Simulation summary

Cs4Au3Cl (#229) / GGA-PBE / mass per unit volume: 5.89 g/cm3 / energy relative to the most stable decomposition products: 23 meV atom⁻¹ / cohesive energy: 2.40 eV/atom
HfSnS4 (#82) / GGA-PBEsol / V/N: 27.7 Å3/atom
filled skutterudite SrRu4As12 / r²SCAN / V/N: 18.4 Å3/atom
NaNCO (#160) / GGA-PBEsol / conduction-band effective mass: 0.65 m₀
nickeline (NiAs) (P63/mmc), at 4 GPa / GGA-PBEsol / volume change: -2.406 %
MgZnSc4Se8 (#216) / PBE0 / calculated direct band gap: 2.151 eV
SnCu2Sb (#187) / r²SCAN / basal-plane ρλ: 9.544 10⁻¹⁶ Ω m² / ρλ product along [001]: 11.66 10⁻¹⁶ Ω m²
VZn(001) (#129) / r²SCAN / surface energy γ: 1.41 J/m²
zinc blende aluminum phosphide (#216), (001) plane strained biaxially by +2% / GGA-PBEsol (remark: without LO-TO splitting) / ω_max(Γ): 425 cm^-1 [lab value: unstrained AlP (F-43m): zone-centre TO phonon 13.2 THz]
CaTl2P2 (#194) / HSE / calculated band gap: 0.00 eV
zinc-blende GaAs (F-43m) / r²SCAN / V/N: 22.8 Å3/atom [lab value: volume 22.59 Å³/atom (diffraction)]
Ti2O3(OH)2·2H2O (#8) / HSE / calculated band gap: 4.57 eV
Ca2NiRhN2 (Pmmm) / GGA-PBEsol / phonon-limited resistivity along the most conductive direction at 300 K: 3.96 μΩ-cm / ρ_max/ρ_min over crystal directions: 24.01 / resistivity due to phonon scattering at 77 K, calculated with Ziman's formula: 1.08 μΩ-cm / relative temperature coefficient of the electron-phonon resistivity, d(ln ρ)/dT, at 300 K: 0.40 % per K / Drude scattering time τ at 300 K: 28.1 fs / DFT-PBEsol intraband plasma frequency: 4.93 eV
Al3AsSb2 (#115), neutral antimony vacancy (site 1 of 3), 24-atom supercell, elemental reference states / MACE-MPA-0 (machine-learned potential) / E_f: 2.90 eV
RbAuTe (#194) / GGA-PBEsol / bulk modulus B: 32 GPa
ZnSiO3 (R-3), on the lattice of ZnGeO3 / HSE06@PBE / calculated band gap: 4.26 eV
aluminum hydride (#167) / revPBE+D3(BJ) / V/N: 7.6 Å3/atom [lab value: AlH3 (Pnnm): volume 9.52 Å³/atom (293 K, diffraction)]
gallium selenide (#164) / a fit to the RPA's screening (on r2SCAN's bands) / inverse screening length: 1.20 Å⁻¹
ScTaS6 (Pm), sheet, 1 layer / rev-vdW-DF2 / cleavage energy E_cl: 0.44 J/m²
tantalum ditelluride (#12) / r2SCAN+rVV10 / energy of exfoliation: 32.3 meV Å⁻²
BaAu2 (#191) / GGA-PBEsol / ρ_ab (phonon-limited, 300 K): 15.75 μΩ-cm / 300 K lattice-scattering resistivity along c: 31.26 μΩ-cm / total EPC strength λ: 0.305 / 300 K electron mean free path: 12.63 nm
Y2Mg6S9 (#12) / HSE / net magnetization: 0.00 μ_B/atom
potassium perruthenate (#88) / r²SCAN / E_f: -1.23 eV/atom
BaSrPd4P4 (#12) / PET-OMAD-S (machine-learned potential) / E_f: -0.85 eV/atom
RhPd8B (P-31m) / r²SCAN / mass per unit volume: 11.25 g/cm3 / energy relative to the most stable decomposition products: 53 meV atom⁻¹ / cohesive energy: 4.53 eV/atom / DOS at E_F: 0.68 per eV per atom
pyrite-type SiP2 (Pa-3) / LDA / 1/α at 30.4 nm (TDDFT): 262.5 nm / 1/α at 58.4 nm (TDDFT): 28.4 nm / TD-DFT reflectivity R at λ = 30.4 nm: 0.37 % / TD-DFT reflectivity R at λ = 58.4 nm: 21.2 % / α⁻¹(30.4 nm)/α⁻¹(58.4 nm): 9.2
Rb4GeSi2Te6 (#1) / r²SCAN / mass per unit volume: 3.98 g/cm3 / energy relative to the most stable decomposition products: 39 meV atom⁻¹ / cohesive energy: 3.01 eV/atom
ordered Li2Se0.5S0.5 (#166), (1,1) superlattice / PBE+D3(BJ) / directionally averaged hole effective mass (harmonic mean): 0.626 m₀
HfSSe (#156), two-dimensional (2D) nanosheet, layer count 4 / PBE+D3(BJ) / cleavage energy E_cl: 0.44 J/m²
KFeI4 (#125) / r²SCAN / calculated minimum direct band gap: 1.18 eV
potassium fluoride (#225), pressure: 5 GPa / PET-OMAD-S (machine-learned potential) (remark: without LO-TO splitting) / ω_max(Γ): 236 cm^-1 [lab value: KF (Fm-3m) at ambient pressure: highest zone-centre phonon 185.8 cm⁻¹]
BaPdH3 (Pm-3m) / r²SCAN / mass per unit volume: 6.54 g/cm3 / cohesive energy: 3.17 eV/atom / DOS at E_F: 0.15 per eV per atom